DFT results

formula; space group; case; functional; remark; result; measured
InAs₁₋ₓSbₓ (x = 0.375)/GaAs₁₋ₓSbₓ (x = 0.8125) heterojunction, (110) orientation, at the in-plane lattice constant of GaSb; -; -; HSE06 with spin–orbit coupling; -; "band offset CBM(GaAs₀.₁₈₇₅Sb₀.₈₁₂₅) − CBM(InAs₀.₆₂₅Sb₀.₃₇₅) 0.355 eV; band offset VBM(InAs₀.₆₂₅Sb₀.₃₇₅) − VBM(GaAs₀.₁₈₇₅Sb₀.₈₁₂₅) -0.119 eV; calculated band gap E_g of InAs₀.₆₂₅Sb₀.₃₇₅ 0.076 eV; calculated band gap E_g of GaAs₀.₁₈₇₅Sb₀.₈₁₂₅ 0.312 eV"; -
RbY₂AgSe₄; Cmcm; -; r2SCAN+rVV10 shifted to the HSE06 gap; -; "n_a(589 nm) 2.72; refractive index for 589 nm light polarised parallel to the b-axis 2.62; n (E ∥ c, λ = 589 nm) 2.71"; -
Na₂TaVSe₄; P6̄m2; -; r²SCAN; -; unsigned on-site spin magnetic moment (V, w/ SOC) 1.71 μ_B; -
hexagonal BeO(101̄0)/cubic KMgF₃(100); -; -; r2SCAN+rVV10; -; "work of separation 0.835 J m-2; d_min (film–substrate) 1.61 angstrom; interface dipole potential step ΔV 0.945 eV"; -
Sm₈Pd₇BiSb₁₆; I4̄m2; -; r²SCAN; -; "mass per unit volume 8.65 g/cc; decomposition energy ΔE_d (compound minus competing phases) 77 meV atom⁻¹; Fermi-level density of states 0.42 per eV per atom"; -
(114)-oriented Mg₄Rh₃Au surface; I4/mmm; -; r²SCAN; -; workfunction 4.2 eV; -
Ba2FeScO6; Fm-3m; -; r2SCAN+U; -; "nearest-neighbour Fe–O distance 1.89 angstrom; nearest-neighbour Sc–O distance 2.11 angstrom; nearest-neighbour Ba–O distance 2.83 angstrom"; -
SrSbSe2F; P4/nmm; holes; HSE06 with spin–orbit coupling; -; "thermoelectric power at 600 K and a carrier density of 1e+19 cm⁻³ 45 uV/K; thermoelectric power at 600 K and a carrier density of 1e+20 cm⁻³ 67 uV/K"; -
YNi₃AlB; P6/mmm; -; r²SCAN; -; "bare conduction-electron plasma energy E_p 4.41 eV; minimum Drude plasma frequency over polarization directions 4.29 eV; lowest plasmon energy 15.71 eV; −ε′/ε″ (633 nm) 0.14; total solar absorptance of an opaque surface 46 %; luminous transmittance of a 10 nm thick film 38 %"; -
HfPt6Cu; P4/mmm; -; r²SCAN; -; "⟨V_Bader⟩(Hf) 11.1 Å³; ⟨V_Bader⟩(Pt) 16.8 Å³; ⟨V_Bader⟩(Cu) 10.3 Å³"; -
Ba2Sc2O5; Pbam; -; r²SCAN; -; "ratio of bulk to shear moduli (K/G) 2.02; v_l 5.86 km/s; shear wave velocity 3.20 km/s; Debye-averaged speed of sound 3.57 km/s; Θ_D 424 K; minimum lattice thermal conductivity 1.1 W/(m·K)"; -
WMo₂Te₂Se₄; P3m1; -; r2SCAN+rVV10; -; energy separation ΔE to the next valence band 0.50 eV; -
Sc₂Ni₃B₆; Cmmm; -; r²SCAN; -; "reflectance at a wavelength of 450 nm 50 %; reflectance at a wavelength of 550 nm 53 %; reflectance at a wavelength of 633 nm 56 %; reflectance at a wavelength of 650 nm 57 %"; -
Rb2KV2F7; I4/mmm; -; r2SCAN+U; -; "main component V_zz of the EFG tensor at Rb -0.97 ×10²¹ V/m²; (V_xx − V_yy)/V_zz at the Rb site 0.00; absolute value of eQV_zz/h at the rubidium nucleus 3.13 MHz; maximum rubidium nuclear quadrupole resonance (NQR) frequency 1.57 MHz; main component V_zz of the EFG tensor at K 0.174 ×10²¹ V/m²; (V_xx − V_yy)/V_zz at the K site 0.00"; -
SnB₂TiO₆; R3̄; -; r2SCAN+rVV10; doubtful; average electron effective mass 2.02 mₑ; -
(101)-oriented Zr₄Co₄Ge₇ surface; I4/mmm; terminated by 2 Co over ZrGe₃; r²SCAN; -; workfunction 4.3 eV; -
fluorite CaF₂; -; calcium–fluorine divacancy (VCa–VF); HSE06; the host may rearrange around v_Ca(0); E_b (isolated defects minus complex) for neutral defects 7.02 eV; -
Sc₁₂In₃Al; P4/mmm; -; r²SCAN; -; g(E_F) 0.63 per eV per atom; -
C₄H₄CdN₁₀; Pbcn; -; r2SCAN+rVV10; -; isochoric specific heat capacity (298 K) 0.680 J/(g K); -
MgFeVO₄; P4₁; -; r2SCAN+U; -; "average net Bader charge per Mg atom 1.75 e; average net Bader charge per Fe atom 1.89 e; average net Bader charge per V atom 1.96 e; average net Bader charge per O atom -1.40 e"; -
Sc2AgZn; Cmcm; -; HSE06; -; mean atomic volume 20 Å3/atom; -
Ra₃Mg₂As₄; C2/m; -; r2SCAN+rVV10; -; "ε″ (interband, 3 eV) 9.7; ε″ (interband, 5 eV) 8.6"; -
Zr₂Ga; I4/mcm; -; r²SCAN; -; formation enthalpy -0.5 eV/atom; formation enthalpy = -160 kJ/mol, or -0.553 eV per atom (by direct synthesis calorimetry)
Ga2Se5; C2/m; (001) surface, ending in half a plane of Se over Se and GaSe; r2SCAN+rVV10; -; outward relaxation of surface Se atoms relative to the slab center -0.19 angstrom; -